Calculations on Ce1 Dy2 N4 Tm1 (space group P2/m) with r²SCAN yield a shortest Tm–N distance of 2.43 Å, a shortest Dy–N distance of 2.44 Å and a shortest Ce–N distance of 2.45 Å.
With r²SCAN, we obtain for Ca1 Ir1 Nb1 (space group P4/nmm) a plasma frequency ωp of 4.01 eV, a root-mean-square Fermi velocity of 4.62 ×10⁵ m/s, a ρ0 × λ of 14.6 ×10⁻¹⁶ Ω m², a minimum plasma energy ħω_p of 1.95 eV, a maximum plasma frequency of 4.72 eV and a ρλ along the most favorable axis of 10.5 ×10⁻¹⁶ Ω m².
Calculations on Ba3LaBiS6 (space group R-3c) (at 600 K) with r²SCAN+rVV10 yield a frequency at which the normalised accumulated lattice thermal conductivity for 100 nm crystallites reaches 50% of 41 1/cm and a frequency at which the normalised accumulated lattice thermal conductivity for 100 nm crystallites reaches 90% of 127 1/cm.
With r²SCAN, we obtain for La7Pt5 (space group C2/m) a computed electronic band gap Eg with SOC included of 0.00 eV.
Calculations on Mg1 O4 Sn1 Zn1 (space group Imma) (at a temperature of 300 K) with r²SCAN yield a grain-interior phonon thermal conductivity parallel to a at 100 nm grain size of 8.8 W/m·K, a b-axis κph within one 100 nm crystallite of 11 W/m·K and an intragranular κ_lat along the c axis (grain size 100 nm) of 7.3 W/m·K.
Calculations on Ag2 Hg1 S2 Se2 Si1(110) (space group Pmn2₁) with r²SCAN yield an E_vac − E_VBM of 5.5 eV.
Calculations on Hf2InC (space group R3m) with GGA-PBEsol yield a basal-plane ρλ of 15.60 10⁻¹⁶ Ω m² and a (ρλ)_c of 148.4 10⁻¹⁶ Ω m².
Calculations on ordered Mg₀.₅Zn₀.₅Ir₂Ga (space group P4/mmm) with r²SCAN yield a computed bandgap of 0.0 eV.
Calculations on an isolated sheet of Hf1 Se8 Ti2 V1 (space group P2/m) (1L) with r²SCAN yield a net magnetic moment μ of 0.1 μB/atom.
Calculations on alpha-BaZr(PO4)2 (space group C2/m) with r²SCAN yield a pressure shift rate of the highest-frequency vibrational mode of 4.0 cm-1/GPa, a Grueneisen coefficient of the highest-lying vibrational mode of 0.18, a minimum phonon Gruneisen parameter with a low-frequency cutoff of 50 cm-1 of -3.1 and a bulk modulus of elasticity of 53 GPa.
With r²SCAN, we obtain for CrMnIr2 (space group Pmm2) an electronic density of states N(EF) with SO coupling of 0.66 per eV per atom and a cohesive energy Ec including the spin-orbit interaction of 5.20 eV atom⁻¹.
Calculations on F5 Mo1 Sr1 (space group C2/c) with r²SCAN+U yield an average volume of strontium atoms by Bader partitioning of 17.1 Å3, an average volume of molybdenum atoms by Bader partitioning of 13.3 Å3 and an average volume of fluorine atoms by Bader partitioning of 17.2 Å3.
With r²SCAN, we obtain for PdSi64 (space group R-3m) a K0 of 97 GPa.
Calculations on Cr1 Mn1 Nb2 (space group Fm3̄m) (uniaxial strain ε = -1% along [001]) with PET-OMat-S (machine-learned potential) yield a frequency of the lowest Γ-point optical mode (negative values denote imaginary frequencies) of 226.7 1/cm.
With r²SCAN+rVV10, we obtain for NbP (001) [I4₁md] on an AuSn₄ (010) [Ccce] substrate a shortest interatomic distance across the interface of 2.79 Å.
With r²SCAN shifted to the HSE06 gap, we obtain for double perovskite Gd₂ZnTiO₆ a RI (long-wavelength limit) of 2.15, a high-frequency dielectric constant of 4.61, an index of refraction at 589 nm of 2.20, an optical birefringence (λ → ∞) of 0.042, a birefringence Δn at 589 nm of 0.046 and an Abbe coefficient of 32.
Calculations on Ga2 La1 Rh2 (space group P4/nmm) with r²SCAN yield a real part of the dielectric function at 633 nm of 0.71 and an Im(ε) at 633 nm of 19.
Calculations on Co4 Cu1 Lu5 (space group P4/mmm) with r²SCAN yield a frequency of the lowest Γ-point optical mode (negative values denote imaginary frequencies) of 41.33 1/cm.
Calculations on Ba2 F12 K1 Zn3 (space group R3̄m) with r²SCAN yield a local magnetic moment on Zn of 0.12 μB.
With r²SCAN, we obtain for Cr1 Mo1 W1 (space group I4mm) a zz component of the Mo electric-field-gradient tensor in its principal axis system of 0.85 ×10²¹ V/m², an EFG asymmetry parameter η at the Mo site of 0.00, a magnitude of e²qQ/h at the Mo site of 0.451 MHz, a position of the highest-frequency peak in the molybdenum NQR spectrum of 0.135 MHz, a zz component of the Cr electric-field-gradient tensor in its principal axis system of -0.58 ×10²¹ V/m² and an EFG asymmetry parameter η at the Cr site of 0.00.
With r²SCAN+rVV10 shifted to the HSE06 gap, we obtain for Ba2SiSe4 (space group Ama2) a RI (long-wavelength limit) of 2.26, a high-frequency dielectric constant of 5.12, an index of refraction at 589 nm of 2.37, an optical birefringence (λ → ∞) of 0.053, a birefringence Δn at 589 nm of 0.061 and an Abbe coefficient of 15.
With SevenNet-l3i5 (machine-learned potential), we obtain for Mg2 O6 Sc1 W1 (space group C2/m) an atomic volume of 12 Å^3/atom.
Calculations on Ba3 Cl1 Ga1 S4 (space group Pnma) with r²SCAN+rVV10 shifted to the HSE06 gap yield a direct absorption onset at α = 1 μm⁻¹ of 4.47 eV, a computed optical absorption onset relative to Eg of 0.27 eV, a direct absorption onset at α = 10 μm⁻¹ of 4.87 eV, an absorption coefficient at 589 nm from direct transitions of 0.00 per μm and a theoretical maximum power conversion efficiency of a 0.5 μm thick solar cell from direct absorption of 0.0 %.
With r²SCAN50, we obtain for Hg1 Mg5 O6 (space group Amm2) a computed smallest direct gap of 5.729 eV.
Calculations on La3Pt2In3 (space group P-62m) with GGA-PBEsol (remark: without LO-TO splitting) yield a highest Γ-point phonon frequency of 152 1/cm.
With r²SCAN, we obtain for NbMnIr6 (space group P-6m2) a magnitude of e²qQ/h at the Mn site of 7.39 MHz and a position of the highest-frequency peak in the manganese NQR spectrum of 2.17 MHz.
Calculations on Au4 In1 La2 Si3 (space group P4̄m2) with r²SCAN yield a La 5d orbital occupancy per atom of 2.2, a lanthanum 5d band centre (filled states only, Fermi level at zero) of -2.75 eV, a La 4f orbital occupancy per atom of 0.2, a lanthanum 4f band centre (filled states only, Fermi level at zero) of -2.08 eV, an Au 5d orbital occupancy per atom of 9.5 and a gold 5d band centre (filled states only, Fermi level at zero) of -5.51 eV.
Calculations on Au1 Cu6 Si1 (space group P6̄m2) with r²SCAN yield a bare Drude plasma energy of 5.99 eV, a smallest principal value of unscreened ħω_p of 5.38 eV, a position of the lowest plasmon resonance of 11.87 eV, a localized surface plasmon resonance quality factor −ε1/ε2 at 633 nm of 1.2, a solar-weighted absorptance of an optically thick sample of 26 % and a visible light transmission (VLT) through a 10 nm film of 29 %.
With GGA-PBEsol, we obtain for ordered Ta₀.₅Nb₀.₅C (space group R3m) an atomic volume of 11 Å^3/atom.
With r²SCAN+rVV10, we obtain for Cs2 S1 Te2(112̄) (space group Cc) (remark: may be polar) a surface formation energy of 0.3 J/m2.
Calculations on F10 Rb4 Zn3 (space group I4/mmm) with a hybrid's calculation of manganese's light (HSE06 ΔSCF on r²SCAN+U's structure, scaled to measurement) yield a Mn²⁺ photoluminescence (PL) energy of 2.199 eV.
Calculations on Ge1 In1 S5 Ta1 (space group P1̄) with r²SCAN yield an effective mass of electrons of 0.48 m0.